First-principles data

Formula  Space group  Method  Remark  Result  expt.
rhombohedral Au₃Rb₂CsSb₂  R-3m  r2SCAN+rVV10  -  constant-volume heat capacity at 50 K 136.0 J/(mol K); constant-volume heat capacity at 100 K 176.0 J/(mol K); constant-volume heat capacity at 200 K 192.8 J/(mol K); constant-volume heat capacity at 298 K 196.0 J/(mol K); constant-volume heat capacity at 600 K 198.4 J/(mol K); constant-volume heat capacity at 1000 K 199.2 J/(mol K)  -
hexagonal AgPdZr  P6₃/mmc  r2SCAN  -  distance to the convex hull 49 meV/atom; cohesive energy Ec 4.64 eV per atom; electronic DOS g(EF) 0.63 per eV per atom; bare Sommerfeld coefficient 4.44 mJ/(mol K²); calculated density 9.35 g/cm³  -
rhombohedral rhodium trifluoride (RhF₃)  R-3c  r2SCAN  -  vibrational entropy at 50 K 4.4 J/(mol K); vibrational entropy at 100 K 18.0 J/(mol K); vibrational entropy at 200 K 50.8 J/(mol K); vibrational entropy at 298 K 79.2 J/(mol K); vibrational entropy at 600 K 140.0 J/(mol K); vibrational entropy at 1000 K 189.2 J/(mol K)  -
trigonal IrNa₂N  P-3m1  r2SCAN  -  distance to the convex hull 0.0 meV/atom; cohesive energy Ec 3.72 eV per atom; electronic DOS g(EF) 0.18 per eV per atom; bare Sommerfeld coefficient 1.68 mJ/(mol K²); calculated density 5.96 g/cm³; formation enthalpy with spin-orbit coupling -0.189 eV per atom  -
ZrO₂-TiO₂-Al₂O₃-HfO₂ glass (14.7 mol% TiO₂, 6.3 mol% HfO₂ and 4.7 mol% Al₂O₃, balance ZrO₂)  -  r2SCAN+rVV10  a learned potential made the glass  vibrational entropy at 300 K 2.16 k_B per atom; energy of zero-point motion 71.0 meV/atom  -
monoclinic Be₃SiO₅  P2₁  a learned potential, quasi-harmonic to first order, at constant pressure, without any electrons' part, on a structure that the potential relaxed and DFT didn't  -  heat capacity at constant pressure at 300 K by a learned potential 120.6 J/(mol K)  -
orthorhombic ZnNi₂La₂  Immm  r2SCAN  -  constant-volume heat capacity at 50 K 65.0 J/(mol K); constant-volume heat capacity at 100 K 103.0 J/(mol K); constant-volume heat capacity at 200 K 118.5 J/(mol K); constant-volume heat capacity at 298 K 122.0 J/(mol K); constant-volume heat capacity at 600 K 124.0 J/(mol K); constant-volume heat capacity at 1000 K 124.5 J/(mol K)  -
rhombohedral Ru₄Nb₃Ge  R-3m  r2SCAN  -  distance to the convex hull 59 meV/atom; cohesive energy Ec 6.36 eV per atom; electronic DOS g(EF) 0.71 per eV per atom; bare Sommerfeld coefficient 13.44 mJ/(mol K²); calculated density 10.33 g/cm³  -
monoclinic AlCoLa₄  P2₁/m  r2SCAN  -  distance to the convex hull 79 meV/atom; cohesive energy Ec 4.13 eV per atom; electronic DOS g(EF) 0.97 per eV per atom; bare Sommerfeld coefficient 13.74 mJ/(mol K²); calculated density 6.16 g/cm³  -
orthorhombic strontium molybdate (SrMoO₄)  Cmcm  r2SCAN  -  softest optical mode frequency at q = 0 (negative if unstable) 33.97 cm^-1; coefficient of linear expansion at 300 K averaged over the three principal axes 12.58 10⁻⁶/K; Grüneisen γ(300 K) 0.960; Cp at 300 K 116.22 J/(mol K); standard entropy at 298.15 K 145.08 J/(mol K)  SrMoO4 (I41/a): linear thermal expansion coefficient 11.5 10⁻⁶/K (powder, 298 to 1273 K, high-temperature X-ray diffraction), Grüneisen parameter 0.995 (298 K, Hill average from single-crystal elastic constants, ultrasonic pulse), heat capacity 116.2 J/(mol K) (300 K); SrMoO4 (tetragonal, I41/a): standard entropy 128.9 J/(mol K) (298 K)
rhombohedral ReW₅VTa  R3m  a learned potential, harmonic, at constant volume, without any electrons' part, on a structure that the potential relaxed and DFT didn't  -  harmonic heat capacity at 298 K by a learned potential 187.2 J/(mol K)  -
monoclinic C₄H₄MnN₈O₂  P2₁/c  r2SCAN+rVV10  -  vibrational entropy at 50 K 28 J/(mol K); vibrational entropy at 100 K 84 J/(mol K); vibrational entropy at 200 K 182 J/(mol K); vibrational entropy at 298 K 264 J/(mol K); vibrational entropy at 600 K 464 J/(mol K); vibrational entropy at 1000 K 652 J/(mol K)  -